Calculated properties

With r2SCAN, we obtain for MnGe2Se4 [Pnma, orthorhombic] a density of 4.80 g/cm³, an energy above competing phases of 39 meV/atom and a cohesive energy of 3.45 eV/atom.
With r2SCAN, we obtain for the Sc-Hf-Zr compound ScHf2Zr5 [I4/mmm, tetragonal] a states at the Fermi level of 1.44 per eV per atom.
With r2SCAN, we obtain for the copper chromium selenide CuCr2Se4 [Fd-3m, cubic] a net magnetic moment of 0.75 μB/atom. In the lab, it shows a saturation moment per atom of 0.68 μB (5 K, magnetometry).
Calculations on Au4InGeSb2 [Fmmm, orthorhombic] with r2SCAN yield a unscreened plasma energy of free electrons of 8.61 eV, a least unscreened plasma energy over polarisations of 8.20 eV, a lowest plasmon of 10.08 eV, a plasmonic quality −ε1/ε2 at 633 nm of 0.88, a sunlight absorbed by an opaque piece of 16 % and a daylight through a 10 nm film of 14 %.
Calculations on K2Na2CeO4 [C2/m] with r2SCAN yield a quadrupole coupling size (Na) of 4.18 MHz, a highest NQR line (Na) of 2.39 MHz, a field gradient Vzz (Ce) of 20.4 ×10²¹ V/m² and a field gradient's asymmetry (Ce) of 0.03.
With r2SCAN+U, we obtain for BaCo2(AsO4)2 [R-3, rhombohedral] a mean spins with what they induce (Co) of 3 μB.
With band alignment in G0W0 (on r2SCAN's bands), we obtain for the (001) face of Ca2SiO4 [Imma, orthorhombic] (remark: about 0.6 eV less on a face of like energy) a surface ionisation energy by G0W0 at the most stable face of 7.91 eV and a surface electron affinity by G0W0 at the most stable face of 0.85 eV.
Calculations on Mn as a dilute alloying solute in Rh with r2SCAN (remark: it replaces Rh) yield a heat of solution from its element of -0.84 eV, a heat of solution at saturation of 0.19 eV, a change of volume of 0.0 Å³ per solute atom and a solute moment of 3.7 μB.
With r2SCAN shifted to the HSE06 gap, we obtain for Ba3CaSb2O9 [C2/c] a refractive index at 589 nm (along b) of 1.89, a refractive index at 589 nm (at 9° from a) of 1.89 and a refractive index at 589 nm (nearly perpendicular to the ab plane) of 1.91.
Calculations on Zr3PdPt2ZnGa2 [Amm2, orthorhombic] with r2SCAN yield a plasma frequency of 3.28 eV, a rms Fermi velocity of 4.88 ×10⁵ m/s, a resistivity times mean free path of 24.8 ×10⁻¹⁶ Ω m², a lowest plasma frequency of 1.01 eV, a highest plasma frequency of 5.38 eV and a resistivity times mean free path along best axis of 9.89 ×10⁻¹⁶ Ω m².
Calculations on ZnInF6 [R-3] (at 300 K) with r2SCAN yield a cubic forces at classical thermal displacements percent of harmonic of 25, a four phonon percent of heat carrying phonons scattering of 9 and a tunnelling percent of conductivity of 10.
With r2SCAN, we obtain for Ba2Zn2As2O [C2/m, monoclinic] a rms displacement at 298 K (As, a) of 0.093 Å, a rms displacement at 298 K (As, b) of 0.088 Å, a rms displacement at 298 K (As, c) of 0.096 Å, a rms displacement at 298 K (O, a) of 0.086 Å, a rms displacement at 298 K (O, b) of 0.118 Å and a rms displacement at 298 K (O, c) of 0.118 Å.
Calculations on YbCrTeO6 [P-31c] with r2SCAN+U yield a hole mass (in the ab plane) of 4.2 m_e and a hole mass (along c) of 26 m_e.
Calculations on the copper aluminum titanium sulfide CuAlTiS4 [Imma, orthorhombic] with r2SCAN yield a field gradient Vzz (Cu) of -1.54 ×10²¹ V/m², a field gradient's asymmetry (Cu) of 0.74, a quadrupole coupling size (Cu) of 8.19 MHz, a highest NQR line (Cu) of 4.45 MHz, a field gradient Vzz (Al) of 1.30 ×10²¹ V/m² and a field gradient's asymmetry (Al) of 0.33.
With r2SCAN+U, we obtain for the indium molybdenum oxide InMoO4 [C2/c, monoclinic] (remark: without LO-TO splitting) a highest zone-center phonon frequency of 784 cm-1.
Calculations on Ge2Sn4Se5Te [P3m1, trigonal] (biaxial ε_∥ = -1%, (11-20) plane) with r2SCAN (remark: without LO-TO splitting) yield a highest zone-center phonon frequency of 181 cm-1.